Calculated properties

formula; symmetry; case; functional; calculated energy gap [eV]; experiment
YMo2Si; Cmcm; -; DFT-r2SCAN; 0.0; -
Ni0.333Mg0.667Ta2O6; P42/mnm; random alloy; DFT-HSE06; 4.4; -
Cu3Cr4S8; R3m; -; DFT-HSE06; 0.0; -
Bi2NiRhO6; P21/c; -; DFT-HSE06; 0.4; -
Ti13S24; P-1; -; DFT-r2SCAN; 0.0; -
BaCa2SbAs; P4mm; -; DFT-HSE06; 2.2; -
Ti3Cu; Pm-3n; -; DFT-PBEsol; 0.0; -
ZnAlBS4; I-4; -; r2SCAN+D4; 3.4; -
Y4Ag3Zn; P4/mmm; +2% biaxial strain parallel to (001); DFT-HSE06; 0.0; -
CuCrZrS4; P2/m; -; DFT-r2SCAN; 0.3; -
Sc2Cr2CSi2 (100); C2/m; 12.7 Å slab; PBEsol+DMFT; 0.0; -
Sc2TiO; P6_3/mmc; (0001) plane strained biaxially by +2%, remaining dimensions unchanged; DFT-r2SCAN; 0.0; -
LiSrP; Pnma; -; DFT-r2SCAN; 1.6; -
SnGe3S8; P-4; -; r2SCAN50; 6.0; -
Bi2O3; P4/nmm; -; DFT-HSE06; 0.9; Bi2O3 (monoclinic alpha (JCPDS 71-2274), P21/c): band gap = 2.79 eV (powder, UV-vis diffuse reflectance)
Li2O; Fm-3m; -; DFT-r2SCAN; 5.8; band gap = 8.0 eV (single crystal)
ordered Cs1.5Na0.5US3; C2/m; -; r2SCAN+rVV10; 0.0; -
Al3RhCo4Ir4; P2/m; -; DFT-r2SCAN; 0.0; -
CaAs2; P2_1/m; -; DFT-HSE06; 0.0; -
B2Al4P5As; P3m1; +0.75% biaxial strain parallel to (0001); DFT-HSE06; 1.4; -
CuTe2; Pa-3; -; DFT-HSE06; 0.0; band gap = 0 eV (a metal, no gap)
BaSn3O4; P-62c; -; DFT-HSE06; 2.6; -
Mg2ZnO3; Cc; (001) plane strained biaxially by +2.4%, remaining dimensions unchanged; DFT-r2SCAN; 2.8; -
MgC20N2F28; P-1; -; DFT-HSE06; 5.1; -